First-principles data

We ran DFT-r2SCAN on CaMg in Pm$\bar{3}$m and found that its mean Bader charge on calcium atoms is 1.20 e and its mean Bader charge on magnesium atoms is -1.20 e.
When NaSrTa$_2$O$_6$ in R$\bar{3}$ is calculated with DFT-PBEsol, the modulus of elasticity in shear is 85 GPa and the E is 216 GPa.
We ran r2SCAN+rVV10 on C$_6$H$_6$CuN$_2$O$_4$ in C2/c and found that its unsigned quadrupole coupling constant (QCC) of N is 3.53 MHz and its highest-frequency N NQR line is 3.06 MHz.
We ran DFT-PBEsol on Au$_7$AgCuSn$_3$ in Imm2 (uniaxial strain ε = +2.4% along [010]) and found that its volume is 18.0 Å^3/atom.
We ran DFT-r2SCAN on Ho$_2$Te$_4$O$_{11}$ in C2/c and found that its root-mean-square displacement of oxygen atoms along a at 298 K is 0.091 angstrom, its r.m.s. amplitude of vibration of oxygen parallel to the b axis at 298 K is 0.096 angstrom and its rms displacement of O along c at 298 K is 0.103 angstrom.
When barium trisulfide (BaS$_3$) in Aea2 is calculated with DFT-HSE06, the calculated band gap E$_g$ is 2.24 eV. In experiments on BaS3 (P-421m), the band gap is 2.51 eV (nanostructure, diffuse reflectance).
We ran DFT-r2SCAN on Ti$_3$Ta on an a-HfSiO$_4$ substrate (remark: a learned potential made the glass; this method failed a lab check: effective work function on HfO₂) and found that its metal gate effective work function is 4.158 eV.
When CuInGa in F$\bar{4}$3m is calculated with DFT-r2SCAN, the orbital-resolved DOS at E$_F$ for Cu 3d (eV⁻¹ per Cu atom) is 0.084, the orbital-resolved DOS at E$_F$ for In 5s (eV⁻¹ per In atom) is 0.086, the orbital-resolved DOS at E$_F$ for In 5p (eV⁻¹ per In atom) is 0.27, the orbital-resolved DOS at E$_F$ for Ga 4s (eV⁻¹ per Ga atom) is 0.086 and the orbital-resolved DOS at E$_F$ for Ga 4p (eV⁻¹ per Ga atom) is 0.33.
When the HgZn$_2$Se$_3$(010) surface in Cc (12.3 Å thin film) is calculated with DFT-r2SCAN, the calculated smallest valence-to-conduction band gap at the same k-point is 1.450 eV.
We ran r2SCAN+rVV10 on TiN (001)/baddeleyite-structured ZrO$_2$ (111) (remark: this method failed a lab check: a work of adhesion's change between two substrates) and found that its ideal work of separation (W$_{sep}$) is 0.85 J/m², its adhesion energy W$_{ad}$ (capped at twice the metal's surface energy) is 0.85 J/m² and its wetting angle θ is 121 degrees.
We ran r2SCAN+rVV10 on Rb$_2$TiSe$_3$ in P$\bar{1}$ and found that its density of states effective mass for electrons is 8.7 m_e, its 300 K effective density of conduction-band states N$_C$ is 6.5e+20 cm^-3, its energy distance from the lowest conduction band to the next is 0.72 eV, its m$_h$* is 3.7 m_e, its m$_h$* (DOS) is 6.1 m_e and its N$_V$ (300 K) is 3.7e+20 cm^-3.
We ran r2SCAN+rVV10 on Rb2La2PaSe6 in C2/m and found that its b-axis electron effective mass is 2.7 m_e, its electron effective mass along a direction 3° from [100] is 3.0 m_e and its electron effective mass at 3° from the normal to the ab plane is 15 m_e.
We ran DFT-r2SCAN on SrZnSnF$_6$ in P312 and found that its n$_o$ is 1.642 and its n (E ∥ c) is 1.629.
When valence-band holes in stannite Ag$_2$CdSnSe$_4$ is calculated with r2SCAN with spin–orbit coupling (remark: The undoped crystal's own electrons and holes change the coefficient by 10 μV/K or more up to 10¹⁸ per cm³ at 300 K, up to 10¹⁹ at 600 K and up to 10²⁰ at 900 K, and the second set's often at heavier doping and lower temperature too. Those values, of which some even have their sign reversed, hang on the gap, and on giving electrons and holes the same relaxation time. r2SCAN usually makes a gap too narrow. HSE06 gives these bands a gap of 0.65 eV), the thermopower S with 1e+18 carriers/cm³ at 900 K is -75 μV K⁻¹, the thermopower S with 1e+19 carriers/cm³ at 900 K is 4 μV K⁻¹, the thermopower S with 1e+20 carriers/cm³ at 900 K is 280 μV K⁻¹ and the thermopower S with 1e+21 carriers/cm³ at 900 K is 156 μV K⁻¹.
We ran DFT-r2SCAN on Ca3Pd4Sb2 in C2/m and found that its calculated band-gap energy (incl. SOC) is 0.00 eV.
We ran DFT-r2SCAN on ZrAgAu in Imm2 and found that its Im ε$_{inter}$ at ħω = 0.5 eV is 10, its Im ε$_{inter}$ at ħω = 0.75 eV is 15, its Im ε$_{inter}$ at ħω = 1 eV is 23, its Im ε$_{inter}$ at ħω = 1.25 eV is 25, its Im ε$_{inter}$ at ħω = 1.5 eV is 25 and its Im ε$_{inter}$ at ħω = 2 eV is 24.
When La$_8$IrZn$_2$ in C2/m is calculated with DFT-r2SCAN, the reflectance at a wavelength of 450 nm is 60 %, the reflectance at a wavelength of 550 nm is 65 %, the reflectance at a wavelength of 633 nm is 66 % and the reflectance at a wavelength of 650 nm is 66 %.
We ran DFT-r2SCAN on hexagonal holmium trihydride and found that its orbital-resolved DOS at E$_F$ for Ho 5d (eV⁻¹ per Ho atom) is 0.013 and its orbital-resolved DOS at E$_F$ for H 1s (eV⁻¹ per H atom) is 0.003.
When NiRh$_2$Pd$_2$ in P$\bar{3}$m1 is calculated with DFT-r2SCAN, the reflectance at a wavelength of 450 nm is 69 %, the reflectance at a wavelength of 550 nm is 74 %, the reflectance at a wavelength of 633 nm is 71 % and the reflectance at a wavelength of 650 nm is 70 %.
When RuSe2 in P42/mnm is calculated with DFT-r2SCAN, the minimum optical phonon frequency ω$_{min}$ at the Γ point (imaginary modes negative) is -46.75 cm^-1.
When La$_2$Cu$_4$GaAl$_3$ in P$\bar{4}$m2 is calculated with DFT-r2SCAN, the N(E$_F$) is 0.68 per eV per atom.
We ran PET-OMat-S (machine-learned potential) on InAg$_4$Sn in C2/m (with the lattice vectors of AuAg$_4$Sn) and found that its minimum optical phonon frequency ω$_{min}$ at the Γ point (imaginary modes negative) is 54.19 cm^-1.
When Ag$_2$MgGeO$_4$ in I$\bar{4}$ is calculated with DFT-r2SCAN, the highest polar longitudinal optical phonon frequency is 786 cm^-1.
When CsBaPuCl6 in P-31c is calculated with r2SCAN+U, the electric field gradient V$_{zz}$ at Cs is 0.77 ×10²¹ V/m², the Cs quadrupolar asymmetry parameter η$_Q$ is 0.47, the unsigned quadrupole coupling constant (QCC) of Cs is 0.064 MHz, the highest-frequency Cs NQR line is 0.013 MHz, the electric field gradient V$_{zz}$ at Ba is 5.94 ×10²¹ V/m² and the Ba quadrupolar asymmetry parameter η$_Q$ is 0.14.